{"compound": "Ca2PaRb3Te6", "space_group": "No. 12", "method": "r²SCAN+rVV10", "calculated band gap [eV]": 1.50}
{"compound": "La0.625Y0.375ScO3", "space_group": "No. 62", "system": "statistically disordered mixed crystal", "method": "r²SCAN", "mixing energy [meV/atom]": 11.8, "interaction parameter [eV per shared site]": 0.252, "density [g/cm³]": 5.47, "volume above Vegard's law [%]": 0.2}
{"compound": "Tl3BO3", "space_group": "P63/m", "method": "r²SCAN", "lattice constant a [Å]": 9.319, "lattice constant c [Å]": 3.737, "density [g/cm³]": 7.940, "mean distance to the nearest neighbour [Å]": 1.846, "experiment": "a = 9.275, c = 3.775 Å (diffraction)"}
{"compound": "I5NbTl2", "space_group": "No. 123", "method": "r²SCAN+rVV10", "volume [Å³ per atom]": 42.5}
{"compound": "Ni4ScSn", "space_group": "No. 216", "method": "r²SCAN", "formation energy [eV per atom]": -0.38}
{"compound": "AlCoCuSe4", "space_group": "No. 91", "method": "r²SCAN", "shear modulus [GPa]": 31.2, "Young's modulus [GPa]": 83.6, "Poisson ratio": 0.34, "density [g/cm³]": 5.81, "hydrostatic bulk modulus [GPa]": 87.8, "universal anisotropy index": 0.01}
{"compound": "VMn4Ga3", "space_group": "P4/mmm", "method": "r²SCAN", "magnetisation [T]": 1.18, "spin polarisation at Fermi level [%]": 1}
{"compound": "As2BCs2Rb", "space_group": "No. 15", "method": "r²SCAN+rVV10", "elastic constant (C44) [GPa]": 7.8, "elastic constant (C55) [GPa]": 8.6, "elastic constant (C66) [GPa]": 7.0, "elastic constant (C15) [GPa]": -4.5, "elastic constant (C25) [GPa]": 1.7, "elastic constant (C35) [GPa]": 0.8}
{"compound": "As4Se5", "space_group": "No. 11", "method": "r²SCAN+D3(BJ)", "mean electron effective mass [electron masses]": 0.52}
{"compound": "C12Fe8La21Sb7", "space_group": "No. 225", "method": "r²SCAN", "elastic constant (C11) [GPa]": 103, "elastic constant (C12) [GPa]": 40.0, "elastic constant (C44) [GPa]": 32.7}
{"compound": "AmCoO3", "space_group": "No. 12", "method": "r²SCAN+U", "magnetisation [T]": 1.24}
{"compound": "orthorhombic CoAsS(010)/cubic SrTiO3(100)", "method": "r²SCAN+rVV10 with HSE06 band edges", "valence offset (film less substrate) [eV]": 0.532, "conduction offset (film less substrate) [eV]": -1.02}
{"compound": "C2RhY", "space_group": "No. 38", "method": "r²SCAN", "elastic constant (C11) [GPa]": 193, "elastic constant (C12) [GPa]": 75.1, "elastic constant (C13) [GPa]": 71.7, "elastic constant (C22) [GPa]": 359, "elastic constant (C23) [GPa]": 213, "elastic constant (C33) [GPa]": 310}
{"compound": "Ga2SSe2", "space_group": "Imm2", "system": "-1% biaxial strain in the (001) plane", "method": "HSE06", "calculated smallest direct gap [eV]": 2.520}
{"compound": "CoPd6Zn", "space_group": "No. 123", "method": "r²SCAN", "shear modulus [GPa]": 48.6, "Young's modulus [GPa]": 133, "Poisson ratio": 0.37, "density [g/cm³]": 11, "hydrostatic bulk modulus [GPa]": 173, "universal anisotropy index": 1.8}
{"compound": "AsBa2Br", "space_group": "No. 166", "method": "r²SCAN+rVV10", "electron mass (in the ab plane) [m_e]": 0.46, "electron mass (along c) [m_e]": 0.44}
{"compound": "P63/mmc SrIn2P2(0001) on R-3c AlF3(01-12)", "method": "r²SCAN+rVV10 with HSE06 band edges", "valence offset (film less substrate) [eV]": 7.28, "conduction offset (film less substrate) [eV]": -2.47}
{"compound": "Hf3O8Zr", "space_group": "No. 1", "system": "fluorine on the oxygen site, Wyck. 1a, frac. coords. 0.34 0.64 0.6, most defect-favoring growth limit", "method": "r²SCAN with HSE06 band edges", "formation energy with Fermi level in mid gap [eV]": -1.39}
{"compound": "Nb2Ta4W3", "space_group": "No. 164", "method": "HSE06", "calculated band gap [eV]": 0.00}
{"compound": "Hf2Se3Te", "space_group": "No. 164", "method": "HSE06", "calculated band gap [eV]": 0.53}
{"compound": "TeV3", "space_group": "No. 223", "method": "LDA", "remark": "without LO-TO splitting", "highest zone-center phonon frequency [cm⁻¹]": 294}
{"compound": "AgLa3Rh", "space_group": "No. 63", "method": "r²SCAN", "mean Bader charge (La) [e]": 1.08, "mean Bader charge (Rh) [e]": -1.85, "mean Bader charge (Ag) [e]": -1.38}
{"compound": "Ca3Fe4Mo6O24", "space_group": "No. 2", "method": "r²SCAN+U", "effective density of valence states at 300 K [per cm³]": 1.2e+20, "distance to the next valence band of its spin [eV]": 0.08, "distance to the valence top of the other spin [eV]": 1.44}
{"compound": "C13H12Br2N2OZn", "space_group": "No. 2", "method": "HSE06", "calculated least direct gap [eV]": 3.27, "calculated band gap with spin-orbit coupling [eV]": 3.25}
{"compound": "B11 TiAu", "space_group": "P4/nmm", "method": "PBEsol + SOC", "electron phonon coupling lambda": 0.24, "three lowest branches share of lambda [%]": 38, "superconducting temperature [K]": 0.00, "superconducting temperature anisotropic [K]": 0.00, "Sommerfeld coefficient with phonon enhancement [mJ/(K² mol of formula units)]": 3.1, "states of both spins at Fermi level [per eV per atom]": 0.52}
{"compound": "Fe2Ga5InLu8", "space_group": "No. 139", "method": "r²SCAN", "formation energy [eV per atom]": -0.40}
{"compound": "C12H20Cl2CuN4O12", "space_group": "No. 2", "method": "r²SCAN+rVV10", "quadrupole coupling size (Cl) [MHz]": 1.50, "highest NQR line (Cl) [MHz]": 0.755}
{"compound": "Mg2SSe", "space_group": "No. 59", "method": "PBEsol", "formation energy [eV per atom]": -1.37}
{"compound": "As2GaIn3N2", "space_group": "No. 8", "system": "-0.5% isotropic strain within the (010) plane", "method": "HSE06", "calculated band gap [eV]": 0.00}
{"compound": "Al4SnSe7", "space_group": "Pc", "system": "Al vacancy, site 2a at 0.5 0.07 0.0", "method": "r²SCAN+rVV10 with HSE06 band edges", "emission width at 300 K (electron capture at charge -2) [eV]": 0.41}
{"compound": "LaLuO6Y2", "space_group": "No. 156", "method": "r²SCAN", "lowest optical phonon at the zone centre (negative if imaginary) [cm⁻¹]": 67.70, "mean electronic relative permittivity": 4.255, "long-wavelength refractive index (mean over directions)": 2.063, "birefringence (extraordinary less ordinary index)": -0.040}
{"compound": "MgMnO2", "space_group": "I41/amd", "method": "r²SCAN+U", "density [g/cm³]": 4.54}